formula, symmetry, system, theory, calculated bandgap [eV], observed
KCuTe, "P63/mmc, hexagonal", -, HSE06, 1.58, -
RhGeSe, P21/c, -, r2SCAN, 0.00, -
Al3BO6, "P21, monoclinic", -, HSE06, 7.74, -
TlPd2S3, "P-3m1, trigonal", -, r2SCAN, 0.72, -
PbBrCl, "P-62m, hexagonal", -, G0W0 with spin-orbit coupling, 3.60, -
NaLiAs2S4, "Pc, monoclinic", -, r2SCAN, 1.51, -
TlSn2F5, P21/m, -, optB86b-vdW, 3.18, -
NaCdF3, P-31c, -, r2SCAN, 4.13, -
TlAuF6, "R-3m, rhombohedral", -, HSE06, 3.33, -
MgB2O4, "I-4, tetragonal", -, HSE06, 8.60, -
Rb2PtAs2, Cmmm, -, PBE, 0.00, -
Ga4P5H3, "P1, triclinic", -, HSE06, 2.40, -
MgBe2N2, "P-3m1, trigonal", -, HSE06, 5.42, -
BeP2O6, I-42m, -, DD-r2SCANH, 11.37, -
HgIn2S4, Fd-3m, -, evGW0, 1.62, band gap = 2.0 eV (spinel)
NbS2Cl2, "Cmce, orthorhombic", -, r2SCAN+rVV10, 1.75, "NbS2Cl2 (C2/m): band gap = 1.89 eV (single crystal, 298 K, indirect, optical absorption)"
half-Heusler ScPtSb, "F-43m, cubic", -, HSE06, 0.95, -
Bi2O2Se, Pnma, -, HSE06, 2.07, -
Cs2GeO3, "Cmcm, orthorhombic", -, HSE06, 4.71, -
ZnC2H6, "Pnnm, orthorhombic", -, HSE06, 5.66, -
cubic CsK2Sb, -, -, HSE06 with spin-orbit coupling, 1.63, "band gap = 1.0 eV (cubic, AlCu2Mn type, p-type)"
K2PdSe2, Immm, -, HSE06, 1.52, -
Ti3Rh, "Pm-3n, cubic", -, r2SCAN, 0.00, -
PbZrO3, Amm2, -1% biaxial strain in the (010) plane, PW91, 2.68, -
rock-salt NaF, Fm-3m, -, GW (G0W0 from PBEsol), 10.65, band gap = 11.5 eV (approximate)
Mg2FeBr6, "Fm-3m, cubic", -, HSE06, 0.00, -
SnC, "P63mc, hexagonal", "+3% (0001) biaxial strain, out-of-plane dimension fixed", HSE06@PBE, 1.13, -
Al2PAs, "R3m, rhombohedral", -, HSE06, 2.05, -
MgS2, "R-3m, rhombohedral", "(11-20)-oriented surface, 3.9 Å thick film", HSE06, 2.85, -
vacancy-ordered double perovskite Rb2PdBr6, Fm-3m, -, HSE06, 1.29, -
LiI, "Fm-3m, cubic", "biaxial ε∥ = +1.5%, (001) plane", mBJ, 5.33, unstrained LiI (Fm-3m): band gap = 5.9 eV
SrCu2SiS4, "I-42m, tetragonal", -, HSE06, 2.42, "SrCu2SiS4 (P3121): band gap = 3.04 eV (powder, 295 K, diffuse reflectance)"